First-principles data

r2SCAN predicts that Cu5In (C2/m) (-1.5% biaxial strain in the (001) plane) (remark: without LO-TO splitting) has an ω_max(Γ) of 235 1/cm.
r2SCAN gives tetragonal YBi2O4I (P4/mmm) an elastic modulus c11 of 167 GPa, an elastic modulus c12 of 82.7 GPa, an elastic modulus c13 of 33.2 GPa, an elastic modulus c33 of 84.4 GPa, an elastic modulus c44 of 27.7 GPa and an elastic modulus c66 of 82.0 GPa.
r2SCAN shifted to the HSE06 gap gives monoclinic MgAlF5 (C2/c) a threshold energy for direct absorption of 1 per micrometer of 10.00 eV, a calculated E_onset − E_g of 0.49 eV, a threshold energy for direct absorption of 10 per micrometer of 10.71 eV, an α at 589 nm (direct transitions only) of 0.00 per μm and a η_max of an ideal 0.5 μm thick solar cell (direct transitions only) of 0.0 %.
r2SCAN+rVV10 gives rhombohedral Sn3TeSe8 (R-3m) (at 600 K) an a-axis lattice thermal conductivity of a single 100 nm grain of 2.3 W/mK, a κ_L along b in a single 100 nm grain of 2.3 W/mK and a κ_L along c in a single 100 nm grain of 0.39 W/mK.
r2SCAN gives monoclinic Eu(OH)I (C2/m) an energy above the ground-state hull of 0.0 meV/atom, an E_coh of 4.14 eV per atom, a calculated density of 5.31 g/cm3 and an E_form (SOC) of -1.972 eV per atom.
r2SCANh gives zircon-type scandium vanadate (-2.4% uniaxial strain along [001]) a calculated band gap E_g of 4.04 eV. As measured, unstrained ScVO4 (I41/amd) has an optical gap of 3.49 eV (77 K, lowest band of the luminescence excitation spectrum).
r2SCAN+U predicts that monoclinic Sr2CaNpO6 (P2_1/c) has an energy above the ground-state hull of 0.0 meV/atom and a calculated density of 6.04 g/cm3.
r2SCAN with spin–orbit coupling gives holes in orthorhombic AgSbS (Pnma) (remark: The undoped crystal's own electrons and holes change the coefficient by 10 μV/K or more up to 10¹⁸ per cm³ at 300 K, up to 10¹⁹ at 600 K and up to 10²⁰ at 900 K, and the second set's often at heavier doping and lower temperature too. Those values, of which some even have their sign reversed, hang on the gap, and on giving electrons and holes the same relaxation time. r2SCAN usually makes a gap too narrow) a Seebeck coefficient at 600 K and a carrier concentration of 1e+18 cm⁻³ of -21 μV/K, a Seebeck coefficient at 600 K and a carrier concentration of 1e+19 cm⁻³ of 196 μV/K, a Seebeck coefficient at 600 K and a carrier concentration of 1e+20 cm⁻³ of 164 μV/K and a Seebeck coefficient at 600 K and a carrier concentration of 1e+21 cm⁻³ of 79 μV/K.
r2SCAN predicts that cubic Sc2Ru3Sn5 (I-43m) has an average Bader volume per Sc atom of 12.2 Å3, an average Bader volume per Ru atom of 21.1 Å3 and an average Bader volume per Sn atom of 23.0 Å3.
r2SCAN+U+rVV10 predicts that tetragonal Tl3Cu2Br2Cl5 (I4/mmm) has a magnitude of e²qQ/h at the Br site of 206 MHz and a highest Br NQR frequency of 103 MHz.
r2SCAN gives Au5Zn3In (P63/mcm) a width of the hyperbolic region of 0.00 eV and a mean imaginary part of the interband dielectric function from 800 to 2500 nm of 59.
PBEsol predicts that scheelite-type strontium molybdate (I4_1/a) (+4.5% biaxial strain in the (100) plane) has a static dielectric constant of 11.0. When unstrained SrMoO4 (I41/a) is measured, the static permittivity is 9.49 (ceramic, microwave frequency).
r2SCAN predicts that trigonal Pr2O2(CN2) (P-3m1) has a V/N of 16.2 Å³ per atom.
r2SCAN predicts that Sr2GaP2O8F2 (P21/c) has a lowest zone-centre optic mode frequency (negative when imaginary) of 60.68 1/cm.
r2SCAN gives Sn6Si3Ge (R3m) (at 6 GPa) a V/N of 26.6 Å³ per atom.
HSE06, as a correction to r2SCAN+rVV10 gives the (22-1) surface of Cu2ZnSiSe2S2 (C2) (remark: from the mean of two faces 0.9 eV apart) a surface HSE06 ionisation potential (IP) of 6.68 eV and an E_vac − E_C (HSE06) of 4.22 eV.
r2SCAN+U predicts that beta-V2O(PO4) (I4_1/amd) has a mean net atomic charge of V from Bader analysis of 1.79 e, a mean net atomic charge of P from Bader analysis of 3.91 e and a mean net atomic charge of O from Bader analysis of -1.50 e.
r2SCAN gives skutterudite LaOs4P12 an imaginary dielectric function ε_2 (interband only) at 0.5 eV of 20, an imaginary dielectric function ε_2 (interband only) at 0.75 eV of 7.5, an imaginary dielectric function ε_2 (interband only) at 1 eV of 5.3, an imaginary dielectric function ε_2 (interband only) at 1.25 eV of 4.2, an imaginary dielectric function ε_2 (interband only) at 1.5 eV of 2.7 and an imaginary dielectric function ε_2 (interband only) at 2 eV of 6.6.
PBEsol predicts that rhombohedral Y2RuCo3 (R-3m) (remark: without LO-TO splitting) has an ω_max(Γ) of 257 1/cm.
a learned potential predicts that amorphous Te52.5Ge25S22.5 has a mass density (ρ) of 4.627 g/cm3, an atomic number density ρ_0 of 30.166 atoms/nm³ and an average coordination of 2.603.
PBEsol+DMFT predicts that rhombohedral LaFeO3 (R-3c) has a max. long-lived d moment (PM state) of 4.638 Bohr magnetons and a maximum equal-time d-shell moment of 4.670 Bohr magnetons.
HSE06 with spin–orbit coupling gives holes in monoclinic SrCa5Se6 (C2/m) a Seebeck coefficient at 300 K and a carrier concentration of 1e+18 cm⁻³ of 482 μV/K, a Seebeck coefficient at 300 K and a carrier concentration of 1e+19 cm⁻³ of 287 μV/K, a Seebeck coefficient at 300 K and a carrier concentration of 1e+20 cm⁻³ of 116 μV/K and a Seebeck coefficient at 300 K and a carrier concentration of 1e+21 cm⁻³ of 32 μV/K.
r2SCAN gives orthorhombic YMg6Ni6 (Immm) a real relative permittivity (n² − k²) at 633 nm of -9.7 and an ε″(633 nm) of 15.
HSE06 gives a random alloy of Sc1.875Al0.125O3 (Ia-3) (remark: The cell didn't keep the structure that is given, since the atoms of one kind of site moved 0.12 Å together, so its values are those of a distorted form) a calculated band gap E_g of 5.72 eV.